First-principles data

- GaAl3N4 in C2/m: PBEsol calculated band-gap energy 3.08 eV [measured: GaAl3N4 (alloy, P63mc): band gap 5.2 eV (film, doped, 295 K, photoluminescence)]